Computed values

PBEsol gives CsCl-type ScAg a density of states N(E) averaged over approximately E_F ± 0.2 eV of 0.866 states/eV per atom, a Fermi velocity averaged over the Fermi surface of 4.274 10⁵ m/s, a second-order elastic constant C11 of 122.7 GPa, a second-order elastic constant C12 of 76.00 GPa and a second-order elastic constant C44 of 48.86 GPa.
BLYP gives Nb2CGa [P63/mmc] (on the lattice of Nb2CP) a density of states N(E) averaged over approximately E_F ± 0.2 eV of 0.406 states/eV per atom.
PBE predicts that B2 PdCu [Pm-3m, no. 221] (under uniaxial strain of +2% in the [110] direction) (remark: doubtful) has a density of states N(E) averaged over approximately E_F ± 0.2 eV of 0.626 states/eV per atom.
PBEsol predicts that cubic LaMg2 [Fd-3m, no. 227] (at the lattice parameters of LaAl2) has a density of states N(E) averaged over approximately E_F ± 0.2 eV of 0.662 states/eV per atom, a free-carrier plasma energy averaged over all directions of 4.212 eV and a directionally averaged resistivity–mean free path product of 13.46 10⁻¹⁶ Ω m².
PBE gives L12 NbIr3 a density of states N(E) averaged over approximately E_F ± 0.2 eV of 0.401 states/eV per atom, a Fermi velocity averaged over the Fermi surface of 6.029 10⁵ m/s, a G_H of 203.7 GPa, a Hill-averaged Young's modulus of 503.3 GPa, a second-order elastic constant C11 of 520.9 GPa and a second-order elastic constant C12 of 214.8 GPa.
r2SCAN gives tetragonal AgAl4 [I4/m, no. 87] a density of states N(E) averaged over approximately E_F ± 0.2 eV of 0.327 states/eV per atom, a free-carrier plasma energy averaged over all directions of 9.536 eV, an in-plane Drude plasma frequency of 9.142 eV, an intraband plasma frequency ω_p (E ∥ c) of 10.28 eV, a directionally averaged resistivity–mean free path product of 7.489 10⁻¹⁶ Ω m² and a product of resistivity and electron mean free path in the ab plane of 8.181 10⁻¹⁶ Ω m².
PBEsol gives CrB-type ScSi [Cmcm] a density of states N(E) averaged over approximately E_F ± 0.2 eV of 0.517 states/eV per atom, a G_H of 73.36 GPa, a Hill-averaged Young's modulus of 179.6 GPa, a polycrystalline Poisson's ratio ν (Hill average) of 0.224, an isotropic aggregate V_P of 7.752 km s⁻¹ and a polycrystalline transverse sound velocity of 4.622 km s⁻¹.
PBEsol gives C40 VSi2 a density of states N(E) averaged over approximately E_F ± 0.2 eV of 0.583 states/eV per atom, a G_H of 157.6 GPa, a Hill-averaged Young's modulus of 369.4 GPa, a second-order elastic constant C11 of 395.2 GPa, a second-order elastic constant C12 of 62.16 GPa and a second-order elastic constant C13 of 79.22 GPa. When it is measured, the shear modulus is 147.9 GPa (single crystal, Hill average of measured single-crystal elastic constants), the Young's modulus is 342.6 GPa (single crystal, Hill average of measured single-crystal elastic constants), the C11 is 357.8 GPa (experimental value quoted from Chu et al. 1996), the C12 is 50.6 GPa (experimental value quoted from Chu et al. 1996) and the C13 is 68.1 GPa (experimental value quoted from Chu et al. 1996).
r2SCAN predicts that AuCu3-type YIn3 [Pm-3m] has a density of states N(E) averaged over approximately E_F ± 0.2 eV of 0.421 states/eV per atom, a Fermi velocity averaged over the Fermi surface of 7.553 10⁵ m/s, a free-carrier plasma energy averaged over all directions of 6.543 eV and a directionally averaged resistivity–mean free path product of 10.94 10⁻¹⁶ Ω m².
r2SCAN gives a free-standing 2D crystal of NbS2 (180°-twisted bilayer with S in the hollow position) a density of states N(E) averaged over approximately E_F ± 0.2 eV of 0.821 states/eV per atom.
PBEsol gives MoP [P-6m2] (+1.5% uniaxial strain along [1-100]) a density of states N(E) averaged over approximately E_F ± 0.2 eV of 0.398 states/eV per atom, a Fermi velocity averaged over the Fermi surface of 6.114 10⁵ m/s, a free-carrier plasma energy averaged over all directions of 5.514 eV, a directionally averaged resistivity–mean free path product of 10.91 10⁻¹⁶ Ω m², an E_strain of 2.895 meV per atom and a uniaxial stress (tension positive) of 4.286 GPa.
r2SCAN gives HfMoN [P3m1] a density of states N(E) averaged over approximately E_F ± 0.2 eV of 0.309 states/eV per atom, a Fermi velocity averaged over the Fermi surface of 5.834 10⁵ m/s, a G_H of 127.0 GPa, a Hill-averaged Young's modulus of 323.2 GPa, a second-order elastic constant C11 of 434.0 GPa and a second-order elastic constant C12 of 111.2 GPa.
PBEsol predicts that rock-salt HfC [Fm-3m] (+1.5% shear strain between [001] and [110]) has a density of states N(E) averaged over approximately E_F ± 0.2 eV of 0.145 states/eV per atom, a free-carrier plasma energy averaged over all directions of 3.605 eV, a directionally averaged resistivity–mean free path product of 26.34 10⁻¹⁶ Ω m², an E_strain of 1.501 meV per atom and a shearing stress of 2.621 GPa.
PBEsol gives cubic YRh2 [Fd-3m, no. 227] a density of states N(E) averaged over approximately E_F ± 0.2 eV of 0.556 states/eV per atom, a G_H of 73.00 GPa, a Hill-averaged Young's modulus of 192.0 GPa, a second-order elastic constant C11 of 244.2 GPa, a second-order elastic constant C12 of 137.9 GPa and a second-order elastic constant C44 of 90.27 GPa.
PBEsol gives cubic Pb2Si [Fm-3m, no. 225] a density of states N(E) averaged over approximately E_F ± 0.2 eV of 0.431 states/eV per atom, a Fermi velocity averaged over the Fermi surface of 7.787 10⁵ m/s, a G_H of 6.35 GPa, a Hill-averaged Young's modulus of 18.24 GPa, a second-order elastic constant C11 of 64.22 GPa and a second-order elastic constant C12 of 38.58 GPa.
r2SCAN predicts that TaNb [Pm-3m] has a density of states N(E) averaged over approximately E_F ± 0.2 eV of 1.409 states/eV per atom, a Fermi velocity averaged over the Fermi surface of 5.561 10⁵ m/s, a G_H of 47.85 GPa, a Hill-averaged Young's modulus of 132.4 GPa, a second-order elastic constant C11 of 265.4 GPa and a second-order elastic constant C12 of 151.5 GPa.
PBE gives ε-TiH2 [I4/mmm, no. 139] (+1.12% [001]/[110] shear strain) a density of states N(E) averaged over approximately E_F ± 0.2 eV of 0.373 states/eV per atom and a Fermi velocity averaged over the Fermi surface of 2.519 10⁵ m/s.
r2SCAN gives TiFe [Pm-3m] a density of states N(E) averaged over approximately E_F ± 0.2 eV of 0.204 states/eV per atom and a Fermi velocity averaged over the Fermi surface of 5.314 10⁵ m/s.
LDA gives hexagonal WVN2 [P-6m2, no. 187] (at the lattice parameters of TaVN2) a density of states N(E) averaged over approximately E_F ± 0.2 eV of 0.478 states/eV per atom and a Fermi velocity averaged over the Fermi surface of 4.417 10⁵ m/s.
r2SCAN predicts that rock-salt ScS [Fm-3m] (+1.5% uniaxial strain along [110]) has a density of states N(E) averaged over approximately E_F ± 0.2 eV of 0.517 states/eV per atom, a Fermi velocity averaged over the Fermi surface of 7.382 10⁵ m/s, an E_strain of 1.604 meV per atom and a uniaxial stress (tension positive) of 1.893 GPa.
PBEsol gives tetragonal YNi2Si2 [I4/mmm, no. 139] a density of states N(E) averaged over approximately E_F ± 0.2 eV of 0.616 states/eV per atom, a G_H of 76.98 GPa, a Hill-averaged Young's modulus of 196.9 GPa, a second-order elastic constant C11 of 252.3 GPa, a second-order elastic constant C12 of 73.43 GPa and a second-order elastic constant C13 of 111.6 GPa.
revPBE gives tetragonal Hf2Pd [I4/mmm, no. 139] (ε_biax = +1% in the (001) plane) a density of states N(E) averaged over approximately E_F ± 0.2 eV of 0.652 states/eV per atom, a Fermi velocity averaged over the Fermi surface of 4.495 10⁵ m/s, an E_strain of 1.521 meV per atom and a mean biaxial stress (tension positive) of 1.527 GPa.
vdW-DF predicts that beta-brass (CuZn) has a density of states N(E) averaged over approximately E_F ± 0.2 eV of 0.253 states/eV per atom and a Fermi velocity averaged over the Fermi surface of 13.01 10⁵ m/s.
optB88-vdW gives AuCu3-type ScGa3 a density of states N(E) averaged over approximately E_F ± 0.2 eV of 0.416 states/eV per atom.